Pt2Mg2Li (Immm) / DFT-PBEsol / calculated band gap 0.00 eV
ZnCo2O4 (Fd-3m) / DFT-r2SCAN / density 6.27 g/cm³ / energy above competing phases -73 meV/atom / cohesive energy 4.68 eV/atom
Ca4N5 (Pbam) / DFT-PBE / density 2.82 g/cm³ / energy above competing phases 0 meV/atom / cohesive energy 4.40 eV/atom / states at Fermi level 0.47 per eV per atom
InSc2N3 (P-3m1) / DFT-PBE / mean electronic relative permittivity 9.359 / long-wavelength refractive index (mean over directions) 3.059 / birefringence (extraordinary less ordinary index) -0.060
NiRb2O3 (C2/m) / r²SCAN+U / volume 19.1 Å³ per atom
impurity atom of zinc in the AlN lattice / VASP (PBE+U) / level above the valence edge 0.9442 eV / barrier to hole capture 0.105 eV
LiAg (R-3m) / PET-OMAD-S (machine-learned potential) / volume 15.7 Å³ per atom [expt.: LiAg (Pm-3m): volume 15.90 Å³/atom (diffraction)]
Ta6IrSi2 (I4/mcm) / DFT-PBE / net moment 0.00 μB per atom
SiSe2 (P3221) / DFT-PBEsol / lowest optical phonon at the zone centre (negative if imaginary) 32.51 cm⁻¹
ZnMg2O3 (P3m1), -2.4% equibiaxial strain in (0001) / DFT-PBEsol / calculated band gap 1.92 eV
RbYS2 (R-3m), +0.8% biaxial strain in the (0001) plane / SevenNet-l3i5 (machine-learned potential) / volume 28.1 Å³ per atom [expt.: unstrained RbYS2 (R-3m): volume 26.95 Å³/atom (302 K, diffraction)]
NbSe2Br2 (C2/m) / a calculation of effective masses (r²SCAN on HSE06+D3's structure, without spin-orbit coupling) / mean hole mass 1.75 mₑ / density-of-states mass of the electrons 4.37 mₑ / electron mass in the lightest direction 0.25 mₑ / electron mass in the heaviest direction 7.53 mₑ / electrons' distance to the next band at their edge 1.06 eV / density-of-states mass of the holes 3.16 mₑ
HgLi2 (P6/mmm) / DFT-r2SCAN / width of the hyperbolic range of photon energy 0.26 eV / chroma C* 1 / lightness L* 94 / redness a* 0.00 / yellowness b* 1 / least plasma energy over polarisations 6.61 eV
K3NaSr4Bi4 (P-3m1) / HSE06 with spin-orbit coupling / calculated band gap 0.18 eV
ZnMgO2 (P-6m2), -1% equibiaxial strain in (0001) / DFT-PBE / mean electron mass 0.25 electron masses
VLiCs2O4 (Pmn21) / DFT-r2SCAN / density 4.37 g/cm³ / energy above competing phases 35 meV/atom / cohesive energy 4.79 eV/atom
α-quartz SiO2 (P3121) / Vashishta (force field) / volume 12.6 Å³ per atom [expt.: volume 12.62 Å³/atom (diffraction)]
Ga2InN3 (I-4m2), -2% [001] uniaxial strain / PET-OMat-S (machine-learned potential) (remark: without LO-TO splitting) / top optical phonon 616 cm⁻¹
La2CoAlO6 (I4/m), no spin / r²SCAN+U / energy of formation -3.13 eV per atom
TaAs2S2 (R3m) / anisotropic Eliashberg theory in PBEsol / superconducting temperature by anisotropic Eliashberg theory 8.0 K
Ba3Fe3O7 (C2/c) / DFT-r2SCAN / calculated least direct gap 1.27 eV
NaGaF4 (C2) / DFT-r2SCAN / volume 14.7 Å³ per atom
Rb2O2 (Immm) / r²SCAN+rVV10 / volume 21.5 Å³ per atom
CuNaS (Pnma) / r²SCAN+rVV10 / density 4.20 g/cm³ / energy above competing phases 61 meV/atom / cohesive energy 3.52 eV/atom
ScMn2Co3 (R-3m) / DFT-r2SCAN / volume 13.9 Å³ per atom
Ti (Fm-3m), at 12 GPa / DFT-PBEsol / calculated band gap 0.00 eV [expt.: Ti (hexagonal) at ambient pressure: band gap 0 eV (a metal, no gap)]
Zn2NpSi2 (I4/mmm) / DFT-PBE / volume 17.1 Å³ per atom
Y2TlCl7 (P1) / DFT-HSE06 / calculated band gap 5.44 eV
ScZnNaTe3 (Cmcm) / r²SCAN+rVV10 / net moment 0.00 μB per atom
B2 AuY (Pm-3m) / RPBE / density of states within about 0.2 eV of the Fermi level 0.603 states/eV per atom / mean Fermi velocity 5.996 10⁵ m/s / Drude plasma energy (mean over directions) 5.123 eV / resistivity times mean free path, ρλ (mean over directions) 12.75 10⁻¹⁶ Ω m²
EuB2O4 (Aea2) / DFT-r2SCAN / density 4.62 g/cm³ / energy above competing phases 7 meV/atom / cohesive energy 6.57 eV/atom [expt.: EuB2O4 (Pbcn): density 4.61 g/cm³]
MgAl2O4 spinel (Fd-3m), -2% uniaxial strain along [001] / LAK / mean electron mass 0.39 electron masses